BaAgIrF6 [P312] / r2SCAN meta-GGA (remark: signs depend on the cell's orientation) / second-harmonic coefficient (d22): -0.27 pm/V
Ni2PdF6 [P42/mnm] / r2SCAN+U / electron mass (in the ab plane): 2.5 m_e
YbReN3 [C2/c] / r2SCAN meta-GGA / volume: 14.8 Å³ per atom
HfSnSi2CGe3 [Cm] / PET-MAD-S 1.6 (machine-learned potential) / lowest optical phonon at the zone centre (negative if imaginary): 60.23 cm⁻¹
Na2YScTe4 [P2/m] / r2SCAN+rVV10 / electrons per atom (filled shells, Y 4d): 1.9 / electrons per atom (filled shells, Sc 3d): 1.6 / band centre from the valence band top (filled shells, Sc 3d): -2.10 eV / electrons per atom (filled shells, Te 5s): 1.8 / band centre from the valence band top (filled shells, Te 5s): -10.47 eV / electrons per atom (filled shells, Te 5p): 4.8
Hf3Ti4C2N5 [R3m], oxygen substitutional on nitrogen (site 2 of 5), 6.67% O-doped / r2SCAN meta-GGA / density of states within about 0.4 eV of the Fermi level: 0.316 states/eV per atom
Y5FeAg2 [Pbam] / r2SCAN meta-GGA / states at the Fermi level per eV per atom of its element (Y 4d): 0.91 / states at the Fermi level per eV per atom of its element (Fe 3d): 0.57 / states at the Fermi level per eV per atom of its element (Ag 4d): 0.053
MgZn2S3 [Imm2], sulfur antisite on the zinc site / HSE06 hybrid DFT / transition level above valence band (+2/+1): 0.41 eV / transition level below conduction band (+2/+1): 3.28 eV / transition level above valence band (+1/0): 0.70 eV / transition level below conduction band (+1/0): 2.99 eV / transition level above valence band (0/-1): 2.00 eV / transition level below conduction band (0/-1): 1.69 eV
CeMgSbN [P4/nmm] / r2SCAN meta-GGA / energy above hull: 46 meV/atom / cohesive energy: 4.38 eV/atom / density: 5.80 g/cm³ / formation energy with spin-orbit coupling: -1.132 eV/atom
Cs2SrYbAs2 [P-4m2] / r2SCAN+rVV10 / energy above hull: 30 meV/atom / cohesive energy: 2.98 eV/atom / density: 4.92 g/cm³ / formation energy with spin-orbit coupling: -0.995 eV/atom
MgAl2SiN4 [I-42m] / r2SCAN+rVV10 / lattice thermal conductivity along a at 300 K by the Boltzmann equation in r2SCAN: 127.81 W/(m K) / lattice thermal conductivity along b at 300 K by the Boltzmann equation in r2SCAN: 127.81 W/(m K) / lattice thermal conductivity along c at 300 K by the Boltzmann equation in r2SCAN: 120.78 W/(m K) / free path beyond which half of the heat is carried at 300 K by the Boltzmann equation in r2SCAN: 170.0 nm / mean lattice thermal conductivity with one isotope of each element at 300 K by the Boltzmann equation in r2SCAN: 133.82 W/(m K) / share of the heat-carrying phonons' scattering that is by four-phonon collisions at 300 K by the Boltzmann equation in r2SCAN: 1.8 %
RbKAgAs [P21/m] / r2SCAN+rVV10 / energy above hull: 1 meV/atom / cohesive energy: 2.47 eV/atom / density: 4.18 g/cm³
BiMgO(AsO4) [P-1], (100)-oriented surface, BiO termination above O / r2SCAN meta-GGA / outer atoms move out from slab middle (Bi): -0.12 Å / outer atoms move out from slab middle (O): 0.00 Å
Li2NiW2O8 [P-1] / r2SCAN+U / sizes of spin moments (with spin-orbit coupling, Ni): 1.71 μB
Ba2Au4In3Sb [P-4m2] / r2SCAN meta-GGA / states at Fermi level with spin-orbit coupling: 0.62 per eV per atom
Ga3AlBi3As [Pm], on the lattice of Ga3AlSb3As / MACE-MPA-0 (machine-learned potential) / lowest optical phonon at the zone centre (negative if imaginary): 29.56 cm⁻¹
TlSCN [Pbcm] / r2SCAN meta-GGA / mean Bader basin volume (Tl): 29.7 Å³ / mean Bader basin volume (C): 11.1 Å³ / mean Bader basin volume (N): 19.2 Å³ / mean Bader basin volume (S): 26.9 Å³
MnPt5Sb [P4/mmm] / r2SCAN with spin–orbit coupling / spin magnetisation: 0.46 T
Mo2TcC [R-3m] / r2SCAN meta-GGA / shear modulus: 122 GPa / Young's modulus: 322 GPa
Au5AlSn4 [P-1] / r2SCAN meta-GGA / mean Bader charge (Au): -0.94 e / mean Bader charge (Al): 1.75 e / mean Bader charge (Sn): 0.74 e
Dy3GaS6 [Cmc21] / HSE06 hybrid DFT (remark: 4f levels left out) / calculated band gap: 2.99 eV [measured: band gap = 2.8 eV (powder, optical absorption edge)]
Ni4ZnAl5 [P4/mmm] / r2SCAN meta-GGA / formation energy: -0.52 eV per atom
Cs2RhSe2 [Immm] / r2SCAN+rVV10 / magnetisation: 0.074 T / spin polarisation at Fermi level: -77 %
Sr2Pd2Ag [C2/c] / r2SCAN meta-GGA / interband ε2 (0.5 eV): 40 / interband ε2 (0.75 eV): 36 / interband ε2 (1 eV): 22 / interband ε2 (1.25 eV): 19 / interband ε2 (1.5 eV): 15 / interband ε2 (2 eV): 12